Laboratory data

[measured] Rb (bcc, Im-3m, 2 atoms per cell): unit cell volume = 185.2 Å³
[measured] MgCdAg2 (Fm-3m, Z = 4, diffraction): unit cell volume = 292.6 Å³
[measured] TlSbTe2 (R-3m, hexagonal axes, 12 atoms per cell, diffraction): unit cell volume = 395.2 Å³
[measured] Co3Mo (DO19, P63/mmc, 8 atoms per cell): unit cell volume = 93.56 Å³
[measured] LuFeC2 (Amm2, 8 atoms per cell, polycrystal, powder diffraction): unit cell volume = 93.18 Å³
[measured] Cu3SbS4 (famatinite, tetragonal, I-42m, 16 atoms per cell): unit cell volume = 312.2 Å³
[measured] RuAs (Pnma, Z = 4, powder X-ray diffraction): unit cell volume = 120.5 Å³
[measured] MgAl2O4 (spinel, Fd-3m, 56 atoms per cell, quenched from 1073 K, X-ray diffraction): unit cell volume = 528.1 Å³
[measured] InHg (R-3m, hexagonal axes, Z = 3, diffraction): unit cell volume = 144.7 Å³
[measured] Sr5P3BrO12 (P63/m, Z = 2, 293 K, diffraction): unit cell volume = 621.3 Å³
[measured] Ge38P8Br8 (type I clathrate, P-43n, Z = 1): unit cell volume = 1127 Å³
[measured] Cs2Nb6TiO18 (P-3m1, 27 atoms per cell, X-ray powder diffraction): unit cell volume = 402.4 Å³
[measured] SrSmCuS3 (Pnma, Z = 4, polycrystal, powder X-ray diffraction): unit cell volume = 539.4 Å³
[measured] DyAl3(BO3)4 (R32, hexagonal axes, 60 atoms per cell, single crystal, 100 K, single-crystal X-ray diffraction): unit cell volume = 541.2 Å³
[measured] LiP2H7C2O6 (C2/c, 72 atoms per cell, 293 K, diffraction): unit cell volume = 704.2 Å³
[measured] LiCl (Fm-3m, Z = 4, X-ray diffraction): unit cell volume = 136 Å³
[measured] Sn2Fe (CuAl2 type, I4/mcm, 12 atoms per cell): unit cell volume = 227.2 Å³
[measured] Li3P (P63/mmc, 8 atoms per cell): unit cell volume = 120 Å³
[measured] NaAg2 (Fd-3m, Z = 8, powder X-ray diffraction): unit cell volume = 501.1 Å³
[measured] ErNi4As2 (P42/mnm, Z = 2, diffraction): unit cell volume = 195.7 Å³
[measured] Zr21Re25 (R-3c, hexagonal axes, Z = 6, diffraction): unit cell volume = 5075 Å³
[measured] RbAlF4 (P4/mbm, Z = 2, diffraction): unit cell volume = 165 Å³
[measured] NpOs2 (Fd-3m, 24 atoms per cell, polycrystal): unit cell volume = 426.6 Å³
[measured] C5H11ON4Cl (P21, 44 atoms per cell, 150 K, diffraction): unit cell volume = 402.3 Å³